P213 CoSi(110) on I4/mcm Mo2B(101) by r²SCAN+rVV10 -> work of separation per unit area 4.38 J/m2, shortest interfacial contact distance 2.09 Å, contact potential difference Φ(film) − Φ(substrate) 0.98 eV
tetragonal LaPdGa2Al [I-4m2] by DFT (r2SCAN) -> ω_p 4.58 eV, √⟨v_F²⟩ 6.14 ×10⁵ m/s, resistivity–mean free path product (ρλ) 15.3 ×10⁻¹⁶ Ω m², ω_p,min 4.46 eV, maximum plasma energy ħω_p 4.82 eV, ρλ along the most favorable axis 13.1 ×10⁻¹⁶ Ω m²
cubic InP (110) with a cubic Gd3Ga5O12 (110) overlayer by r²SCAN+rVV10 -> work of separation per unit area 1.18 J/m2, shortest interfacial contact distance 2.10 Å, interface dipole potential -1.25 eV
Zr4V3CrGe4 [C2/m], at 15 GPa by PET-OMAD-S (machine-learned potential) -> volume per atom 14.9 Å^3/atom
orthorhombic Ag2BaSnSe4 (010) with a cubic Cr (111) overlayer by r²SCAN+rVV10 -> shortest interfacial contact distance 2.47 Å, interface dipole potential -0.57 eV
tetragonal LaVO4 [I41/amd], Ti substituting for V, 1 in 6 by DSH -> calculated energy of the lowest unoccupied state relative to the highest occupied state 0.000 eV, net spin magnetisation per cell 1 Bohr magnetons, max. atomic spin moment m_s 0.241 Bohr magnetons
tetragonal LiLaSbH [P4/nmm] by DFT (r2SCAN) -> ΔE(VB1–VB2) 0.47 eV
In2Se3-tet/MoS2 heterobilayer by r²SCAN+rVV10 with HSE06 band edges -> conduction band offset E_c(top layer) − E_c(bottom layer) 0.171 eV
DyRu2Ge2 [I4/mmm] by DFT (r2SCAN) -> mean vibrational wavenumber of the Dy sublattice 79 1/cm, mean vibrational wavenumber of the Ru sublattice 186 1/cm, mean vibrational wavenumber of the Ge sublattice 210 1/cm
monoclinic MnPd6Pt2 [C2/m] by DFT (r2SCAN) -> total magnetic moment per atom 0.00 Bohr magnetons per atom
tetragonal FeRh4Ir4 [I4/mmm] by DFT (r2SCAN) -> Fe spin moment magnitude (with SOC) 3.11 Bohr magnetons, Ir spin moment magnitude (with SOC) 0.16 Bohr magnetons, net spin moment with SOC 2.16 μB per formula unit
Ba6Sr2RhPd [Fm-3m] by DFT (r2SCAN) -> calculated band-gap energy 0.00 eV
Li2MgNi3H9 [P-3m1] by HSEsol -> calculated band-gap energy 0.00 eV
amorphous Zr32Cu31Ta19P18 by DFT (r2SCAN) (remark: a learned potential made the glass; this method failed its lab check) -> total thermal conductivity at 300 K 4.12 W m⁻¹ K⁻¹, k_e (T = 300 K) 3.61 W m⁻¹ K⁻¹, phonon thermal conductivity at 300 K 0.51 W m⁻¹ K⁻¹
tetragonal ZrAuCd2 [P4/mmm] by hybrid DFT (HSE06) -> volume per atom 20.4 Å^3/atom
W0.75Ta0.25Se2 [P63/mmc], random-alloy phase by r²SCAN+rVV10 -> mixing enthalpy ΔH_mix 7.0 meV atom⁻¹, regular-solution coefficient of the mixing energy 0.112 eV per shared site, net spin magnetic moment per atom 0.00 Bohr magnetons per atom, density 9.00 g/cm3, volume expansion relative to Vegard's rule -0.7 %
tetragonal ordered Ta7W0.5Mo0.5 [P4/mmm] by DFT (r2SCAN) -> σ_abs/V for a small spherical nanoparticle in water at λ = 400–700 nm 16 μm²/μm³, σ_abs/V for a small spherical nanoparticle in water at λ = 700–1350 nm 5.2 μm²/μm³
monoclinic C7H4BrN [P21/c] by r²SCAN+rVV10 -> d_NN(C–H) 1.08 Å, d_NN(C–N) 1.16 Å, shortest C–C distance 1.38 Å, d_NN(C–Br) 1.89 Å
monoclinic KYbSiS4 [P21] by AM05 -> calculated band-gap energy 0.00 eV [experiment: KYbSiS4 (monoclinic): band gap = 2.34 eV (single crystal)]
triclinic C14H8N6S2 [P-1] by r²SCAN+rVV10 -> average QTAIM charge of C 0.32 e, average QTAIM charge of H 0.07 e, average QTAIM charge of N -1.32 e, average QTAIM charge of S 1.43 e
monoclinic barium orthotitanate (Ba2TiO4) [P21/c], (10-2) slab by r²SCAN+rVV10 -> surface formation energy 0.84 J/m2
monoclinic Mg2HgSe3 [Cc], interstitial Mg (Mg_{i}), in the growth regime where the defect forms most readily by r²SCAN+rVV10 with HSE06 band edges (remark: further charges may be stable) -> formation energy ΔE_f with the Fermi level at the center of the bandgap 1.09 eV
tetragonal Co2WAl [P4/mmm] by DFT (r2SCAN) -> ρ × λ (worst axis) 18.6 ×10⁻¹⁶ Ω m²
trigonal SrMgZn2Al2 [P-3m1] by DFT (r2SCAN) -> enthalpy of formation -0.21 eV/atom
monoclinic Ni3Cu4Zn [C2/m] by DFT (r2SCAN) (remark: metallic, and in good metals electrons carry most of the heat) -> B/G 2.66, speed of longitudinal sound waves 5.41 km/s, S-wave velocity V_S 2.71 km/s, mean acoustic wave velocity 3.04 km/s, Debye temperature (Θ_D) 404 K, theoretical minimum κ_L 1.2 W m⁻¹ K⁻¹
La2OS2 [P21/c], holes by HSE06 + SOC -> peak relaxation-time-normalized power factor at 300 K 8.4 ×10¹⁰ W/(m K² s), peak relaxation-time-normalized power factor at 600 K 14 ×10¹⁰ W/(m K² s), peak relaxation-time-normalized power factor at 900 K 18 ×10¹⁰ W/(m K² s)
D03 triiron aluminide by DFT (r2SCAN) -> ω_p 6.48 eV, √⟨v_F²⟩ 4.01 ×10⁵ m/s, resistivity–mean free path product (ρλ) 7.22 ×10⁻¹⁶ Ω m², transport spin polarization P_t 75 %
triclinic Cs3Pb2P7O21 [P-1] by DFT (r2SCAN) -> effective mass of electrons at an angle of 3° to the crystallographic b axis 1.8 m_e, CB effective mass m_e* at 15° from the a* direction 4.4 m_e, m_e* (9° from c*) 13 m_e
trigonal Sr3Ga3Ge2NbO14 [P321] by DFT (r2SCAN) -> Ga 4s electron count per atom (filled states) 0.5, gallium 4s band centre (filled states only, valence band top at zero) -5.32 eV, Ga 4p electron count per atom (filled states) 0.7, gallium 4p band centre (filled states only, valence band top at zero) -3.13 eV, Ge 4s electron count per atom (filled states) 0.6, germanium 4s band centre (filled states only, valence band top at zero) -6.54 eV
CsGdZnTe3 [Cmcm] by DFT (r2SCAN) -> calculated smallest direct gap 1.68 eV [experiment: band gap = 2.13 eV (single crystal, single-crystal optical absorption)]
orthorhombic AgSb5O13 [Cmcm] by DFT (r2SCAN) -> calculated band-gap energy 0.97 eV
monoclinic CsKGeSeS2 [C2/m] by r²SCAN+rVV10 -> calculated band-gap energy 2.26 eV